First-principles data

ordered CaS0.5Te0.5 [No. 160] by DFT-r2SCAN -> frequency of the lowest Γ-point optical mode (negative values denote imaginary frequencies) 111.9 cm⁻¹, orientation-averaged phonon thermal conductivity at 300 K 3.567 W/mK, phonon thermal conductivity perpendicular to the c-axis at 300 K 3.925 W/mK, phonon thermal conductivity along the c-axis at 300 K 2.852 W/mK, average κL at 300 K (isotopically pure) 3.653 W/mK
Ca8Mo7O28(AsO4) [P-4] by r²SCAN+U (remark: the magnetic order is undecided) -> magnetic moment per atom 0.02 μB per atom
ceria (CeO2) [Fm-3m], +1% biaxial strain in the (001) plane by DFT-r2SCAN -> volumetric mass density 7.020 g/cc, avg. NN distance rNN 2.365 Å, shortest O–neighbor distance in the first coordination shell 2.365 Å, distance from O to its farthest first-shell neighbor 2.365 Å, strain perpendicular to the (001) plane -0.570 % [lab value: unstrained CeO2 (cubic, Fm-3m): density = 7.3 g/cm³]
In2Pt2Rh4B [No. 139] by DFT-r2SCAN -> plasma frequency ωp 4.40 eV, √⟨v_F²⟩ 3.67 ×10⁵ m/s, figure of merit ρ0λ 9.98 ×10⁻¹⁶ Ω m², ħω_p,min 4.23 eV, Drude plasma energy (maximum over directions) 4.73 eV, electrical resistivity times electron mean free path (ρ·λ) for transport along the best axis 9.06 ×10⁻¹⁶ Ω m²
CoNb2B2 [No. 71] by DFT-r2SCAN -> compression modulus 260 GPa
PtSr4AsO [No. 107] by r²SCAN+rVV10 -> imaginary part of the interband dielectric function at 0.5 eV 2.7, imaginary part of the interband dielectric function at 0.75 eV 3.2, imaginary part of the interband dielectric function at 1 eV 4.4, imaginary part of the interband dielectric function at 1.25 eV 5.4, imaginary part of the interband dielectric function at 1.5 eV 3.3, imaginary part of the interband dielectric function at 2 eV 6.9
ordered In0.25Ga0.75P0.5As0.5 [No. 8] by DFT-PBEsol -> formation energy from the elements -0.28 eV/atom
Sm2PrRb3Se6 [No. 12] by r²SCAN+rVV10 (remark: 4f levels left out) -> calculated direct gap Eg^dir 2.57 eV
AuNb8 [No. 139] by DFT-r2SCAN -> real part of the dielectric constant at a wavelength of 633 nm -9.8, imaginary part of the relative permittivity at 633 nm 24
NaBiWMoO8 [I-4] by DFT-r2SCAN -> calculated energy gap 3.23 eV [lab value: NaBiWMoO8 (alloy, I41/a): band gap = 3.24 eV (optical absorption)]
rock-salt CsH [Fm-3m] by DFT-PBE -> lattice parameter a 6.433 Å [lab value: a = 6.38 Å (NaCl type (B1))]
KGe3TaO9 [No. 188] by DFT-r2SCAN -> effective mass of conduction electrons within the a–b plane 0.85 m_e, me* along c 0.40 m_e